First-principles data

Co3Al in Fm-3m, (110) surface, 7.9 Å film / HSE / calculated bandgap energy 0.00 eV
Mg$_{3}$Al$_{2}$Ge$_{3}$P$_{8}$ in P-4 / derived from HSE06, and from the study of doping limits (r2SCAN, against HSE06's band edges) / Fermi energy range ΔE$_{F}$ between the two doping limits 0.29 eV
tau-MnAl in P4/mmm / r²SCAN / bulk modulus B 97 GPa
TlInZrSe3 in P21/m / r2SCAN+rVV10 / calculated direct gap E$_{g}$^dir 0.40 eV / calculated E$_{g}$ (with SOC) 0.33 eV
C$_{4}$Cl$_{6}$Ge$_{2}$O$_{4}$Ru in P2$_{1}$/c, at p = 4 GPa / HSE06+D3 / volume 18.3 Å3/atom [experimental value: C4Cl6Ge2O4Ru (P21/c) at ambient pressure: volume 22.58 Å³/atom (diffraction)]
HgBeSe$_{2}$ in I-42d / r²SCAN / mean coefficient of linear thermal expansion at 100 K 4.3 ppm/°C / mean coefficient of linear thermal expansion at 200 K 7.4 ppm/°C / mean coefficient of linear thermal expansion at 300 K 8.8 ppm/°C / mean coefficient of linear thermal expansion at 400 K 9.4 ppm/°C / mean coefficient of linear thermal expansion at 500 K 9.8 ppm/°C / mean coefficient of linear thermal expansion at 700 K 10.1 ppm/°C
VRh$_{8}$ in I4/mmm / r²SCAN / calculated bandgap energy 0.00 eV
NpTe in Fm-3m / r2SCAN+rVV10 / elastic shear modulus 31.2 GPa / Young's modulus 80.4 GPa / negative ratio of transverse to axial strain 0.29 / ρ 9.82 g/cm³ / inverse volume compressibility 63.1 GPa / universal anisotropy factor A$_{U}$ 6.0 [experimental value: bulk modulus 62 GPa]
Sr$_{4}$Bi$_{2}$O in I4/mmm, (001) face, top layer Sr, then Bi / r2SCAN+rVV10 / perpendicular relaxation of the outermost strontium atoms away from the slab's central plane -0.07 Å
RbLi(BH4)2 in Cmc21 / r²SCAN / 4p-projected electron count per Rb site in the occupied bands 6.0 / occupied Rb 4p band centre relative to the VBM -8.25 eV / 2p-projected electron count per B site in the occupied bands 2.9 / occupied B 2p band centre relative to the VBM -0.78 eV / 1s-projected electron count per H site in the occupied bands 1.0 / occupied H 1s band centre relative to the VBM -2.01 eV
La$_{3}$FeO$_{7}$ in Cmcm / HSE / calculated direct gap E$_{g}$^dir 0.49 eV
SrLa2MgN in P4/mmm / r2SCAN+rVV10 / distance between the nearest lanthanum and nitrogen atoms 2.56 Å / distance between the nearest strontium and nitrogen atoms 2.71 Å / distance between the nearest strontium and magnesium atoms 3.62 Å
EuCoGe3 in I4mm / r²SCAN / minimum optical phonon frequency ω$_{min}$ at the Γ point (imaginary modes negative) 94.56 cm-1
β-Al$_{2}$TiO$_{5}$, under biaxial strain of +1.5% in the (100) plane / HSE06+BSE / binding energy E$_{bind}$ of the lowest momentum-direct exciton 0.963 eV / lowest bright exciton energy 4.033 eV / refractive index at 589 nm including excitonic effects 2.053 [experimental value: unstrained Al2TiO5 (Cmcm): refractive index 2.06 (at 589 nm, greatest principal value)]
hexagonal ZnIn$_{2}$S$_{4}$ in P-3m1 / HSE / calculated direct gap E$_{g}$^dir 1.05 eV / calculated E$_{g}$ (with SOC) 1.02 eV [experimental value: ZnIn2S4 (P63mc): band gap 2.46 eV (powder, diffuse reflectance); ZnIn2S4 (phase not stated): band gap 2.59 eV]
Li$_{7}$Ni$_{2}$ in P-31m / GGA-PBEsol / volume 14.0 Å3/atom